C₁₀H₃Cl₆NO (space group P2₁) was studied in r2SCAN+rVV10, where its V/N equals 15.4 Å³ per atom. Experiment gives it a volume of 15.84 Å³/atom (193 K, diffraction).

W₂CoRh intermetallic (space group I4/mmm) was studied in r2SCAN, where its ħω_p (intraband, unscreened) equals 5.75 eV, its minimum unscreened plasma energy over polarizations equals 4.50 eV, its lowest bulk plasmon energy equals 10.16 eV, its −ε_1/ε_2 at 633 nm equals 0.07, its solar absorptivity of the opaque material equals 34 % and its daylight transmittance of a 10 nm film equals 12 %.

Within r2SCAN, MgHf(BO₃)₂ (space group R3̄) is found to have a V/N of 9.8 Å³ per atom.

Ti3Cr3Ge2Si (space group P-62m) was studied in r2SCAN, where its magnetization M equals 0.54 μB per atom.

Within r2SCAN, ZrPd₇ intermetallic (space group I4/mmm) is found to have a resistivity–mean free path product along the worst axis of 18.6 ×10⁻¹⁶ Ω m².

C₈H₂₄N₄P₄ (space group I4₁/a) was studied in r2SCAN+rVV10, where its phosphorus electric field gradient (V_zz) equals 1.01 ×10²¹ V/m², its η_Q(P) equals 0.39, its nitrogen electric field gradient (V_zz) equals 5.71 ×10²¹ V/m², its η_Q(N) equals 0.36, its unsigned quadrupole coupling constant (QCC) of N equals 2.82 MHz and its highest-frequency N NQR line equals 2.37 MHz.

Within r2SCAN+rVV10, C₂₀H₄₀CoN₄O₁₂ (space group P1̄) is found to have an elastic constant C45 of -0.4 GPa, an elastic constant C46 of -0.8 GPa and an elastic constant C56 of 0.8 GPa.

Within r2SCAN, Li₂Pd intermetallic (space group P6/mmm) is found to have a ħω_p (intraband, unscreened) of 6.07 eV, a minimum unscreened plasma energy over polarizations of 4.65 eV, a lowest bulk plasmon energy of 7.03 eV, a threshold photon energy ħω_ib for interband absorption of 1.10 eV, a solar absorptivity of the opaque material of 36 % and a daylight transmittance of a 10 nm film of 26 %.

Within r2SCAN, Ni₂Rh₃Pt₁₀Ag₃ intermetallic (space group P3̄m1) is found to have a mass density of 16.72 g/cm^3, a decomposition energy ΔE_d (compound minus competing phases) of 79 meV per atom, an E_coh of 5.06 eV/atom and a N(E_F) of 0.95 per eV per atom.

Within r2SCAN, the plutonium americium oxide PuAm₆O₁₂ (space group R3̄) is found to have a saturation magnetization of 1.55 T and a spin polarization of the density of states at the Fermi level of 100 %.

Within HSE06, AgCu₂Ga₅ intermetallic (space group Cm) (lattice parameters set to AgCu₂Al₅ values) is found to have an electronic DOS in a window of about ±0.2 eV centered on the Fermi energy of 0.247 states/eV per atom.

Within r2SCAN, a self-trapped electron in MgTiIrAl (space group F-43m) (remark: no self-trapped carrier was found) is found to have a self-trapping energy of 0.00 eV.

Within r2SCAN+rVV10 and r2SCAN, ordered CdSe₀.₈S₀.₂ (space group P3m1) is found to have an electron polaron coupling constant α of 0.411, a stabilisation energy of the electron polaron of 11 meV and a conduction-band polaron mass of 0.12 m_e.

TiMo4Ga2 (space group R-3m) was studied in r2SCAN, where its V/N equals 16.8 Å³ per atom.

Within r2SCAN+U shifted to the HSE06 gap, the actinium iron indium oxide Ac₂FeInO₆ (space group C2/m) is found to have an E_onset (direct absorption, α = 1/μm) of 3.88 eV, a theoretical absorption edge offset above E_g of 0.42 eV, an E_onset (direct absorption, α = 10/μm) of 4.57 eV, a 589 nm absorption coefficient due to k-conserving transitions of 0.00 per μm and an ideal solar conversion efficiency of a 0.5 micron thick PV cell without phonon-assisted absorption of 0.2 %.

Within r2SCAN, Na2SO4 (space group Cmcm) is found to have a frequency of the strongest IR mode of 1137 cm-1, an IR intensity of the most intense mode of 740 km/mol, a total infrared absorption intensity of 2866 km/mol and a frequency of the highest polar LO mode of 1224 cm-1.